Simulation summary

r2SCAN run on Sn2Co2Y in P2_1/m, monoclinic finished: yttrium 4d density of states at the Fermi energy per eV per yttrium atom = 0.51, cobalt 3d density of states at the Fermi energy per eV per cobalt atom = 0.92, tin 5s density of states at the Fermi energy per eV per tin atom = 0.033, tin 5p density of states at the Fermi energy per eV per tin atom = 0.23
r2SCAN run on LaPt on top of amorphous HfO2 (remark: a learned potential made the glass; this method failed a lab check: effective work function on HfO₂) finished: metal gate effective work function = 3.370 eV
r2SCAN run on In4NiY in Cmcm, orthorhombic finished: interband imaginary permittivity ε″ at 3 eV = 17, interband imaginary permittivity ε″ at 5 eV = 6.8
r2SCAN run on SrSbO3 in C2/m, monoclinic (remark: doubtful) finished: harmonic mean of the directional hole effective masses = 0.822 m_0
r2SCAN run on NdRu2Ge2 in I4/mmm, (101) surface, ending in Ge over Ru finished: electron work function = 4.61 eV
r²SCAN+rVV10 run on In-Zn-O glass (cation ratio In:Zn = 80:20) (remark: a learned potential made the glass) finished: electronic dielectric constant εel = 4.56, ε(0) = 15.0
r²SCAN+rVV10 run on Si–Sb–Se glass (14 at.% Si, 15 at.% Sb and 71 at.% Se) (remark: a learned potential made the glass) finished: cv (harmonic, 500 K) = 0.310 J/(g K), cv (harmonic, 600 K) = 0.313 J/(g K)
HSE06 run on Ca3GeO in Imma, +2.25% biaxial strain in the (001) plane finished: a = 6.816 Å, b lattice parameter = 9.641 Å, c = 6.626 Å, mass density = 3.186 g/cc, average nearest-neighbor distance = 2.537 Å, shortest bond length from O to its first coordination sphere = 2.383 Å; vs experimental value: Ca3GeO (Imma): a = 6.676, b = 9.441, c = 6.676 Å (single crystal, 100 K, single-crystal XRD, on the paper's own axes)
PET-OMat-S (machine-learned potential) run on Cr5Hf3 in Cmmm, orthorhombic finished: isotropic shear modulus μ (Hill approximation) = 52.06 GPa, Hill-averaged Young's modulus = 134.8 GPa, Hill-averaged Poisson ratio = 0.294, aggregate compressional wave velocity VP = 4.172 km s⁻¹, S-wave velocity of the polycrystalline material = 2.252 km s⁻¹, θD from elastic constants = 296.5 K
r2SCAN run on Sc2MgRh3 in P-3m1 finished: N(EF) = 0.26 per eV per atom
BLYP run on Cr2La2CSi2 in I4/mmm, tetragonal, at 6 GPa finished: DOS within ~0.2 eV of EF = 0.886 states/eV per atom
r2SCAN run on Fe–Zr–Ga–Mo glass (66 at.% Fe, 17 at.% Zr, 10 at.% Ga and 7 at.% Mo) (remark: a learned potential made the glass) finished: ρ = 7.68 g/cc
r²SCAN and r²SCAN+rVV10 run on W2Ta2O11 in R-3m, rhombohedral (remark: has imaginary modes) finished: ε∞ = 4.02, RI = 2.00, birefringence δ = 0.118, normal-incidence reflectance below the band gap = 0.112, electronic dipole polarizability = 27.5 Å³ per formula unit, highest polar LO phonon frequency = 1079 cm-1
r2SCAN run on AuPt2Pd5 in C2/m, monoclinic finished: Bader volume averaged over Pd sites = 14.6 Å3, Bader volume averaged over Pt sites = 17.1 Å3, Bader volume averaged over Au sites = 16.7 Å3
r2SCAN run on HgTb in Pm-3m, cubic finished: number of 5d electrons per terbium atom in filled states = 2.4, mean energy of the filled terbium 5d states measured from the Fermi level = -2.14 eV, number of 5d electrons per mercury atom in filled states = 9.8, mean energy of the filled mercury 5d states measured from the Fermi level = -7.80 eV
r²SCAN+rVV10 run on Ag2Ga2Te3S in C2 finished: electron effective mass at 7° from the a axis = 0.10 m_0, me* at 7° from the ab-plane normal = 0.13 m_0, electron effective mass along b = 0.13 m_0